DFT results

At the GW (G₀W₀@PBEsol) level, InBN2 in P-4m2, tetragonal (ε_biax = +1% in the (001) plane) shows a calculated smallest direct gap of 1.670 eV. At the PBEsol level, gallium aluminum phosphide (GaAl2P3) in P3m1, trigonal shows a shear modulus (Hill average) of 47.91 GPa, a Young's modulus (Hill average) of 121.2 GPa, an elastic constant C11 of 159.0 GPa, an elastic constant C12 of 54.24 GPa and an elastic constant C13 of 44.69 GPa. According to HSE06, barium calcium fluoride (BaCa2F6) in P-3m1, trigonal has a volume of 16 Å³ per atom. According to HSE06, titanium molybdenum nitride (TiMoN2) in Imm2, orthorhombic (ε_biax = -2.4% in the (001) plane) (remark: doubtful: the step to a band edge, which was taken from another method's bands, may not hold here) has a calculated band gap of 0.4 eV. At the PBE level, CsCrON in Imma, orthorhombic shows a largest atomic moment of 1.17 μB, a magnetisation of 0.00 T, a size of the spin polarisation at Fermi level of 0.0 % and a lead of parallel spins over the best other order of -41 meV per magnetic atom. At the VASP (PBEsol) level, GaAs:Be (32% AlAs, [Be] = 10^18.85 cm⁻³, growth temperature 600 °C, anion share 0.5) shows a log10 of the holes per cm³ of 18.85 and a supersaturation of -0.455 eV. At the PBEsol level, rock-salt LaTe shows a volume of 33 Å³ per atom. Experimentally, LaTe (Fm-3m) has a volume of 33.11 Å³/atom (diffraction). At the r2SCAN level, a (11-20) slab of silver fluoride (Ag2F) in P-3m1, trigonal (7.2 Å thick) shows a density of states within about 0.2 eV of the Fermi level of 0.130 states/eV per atom. At the GW (G₀W₀@PBE) level, tetragonal GeO2 shows a calculated band gap of 3.6 eV. As measured, it has a band gap of 4.68 eV (rutile). At the AM05 level, TaGa3 in I4/mmm shows a calculated band gap of 0.0 eV. At the PET-MAD-S 1.6 (machine-learned potential) level, barium magnesium tungsten selenide (Ba2MgWSe6) in Fm-3m, cubic shows a lowest optical phonon at the zone centre (negative if imaginary) of -49.91 cm⁻¹. According to PET-MAD-S 1.6 (machine-learned potential), lanthanum scandium indium nitride (LaScInN3) in I4mm, tetragonal (remark: without LO-TO splitting) has a highest zone-center phonon of 569 cm⁻¹.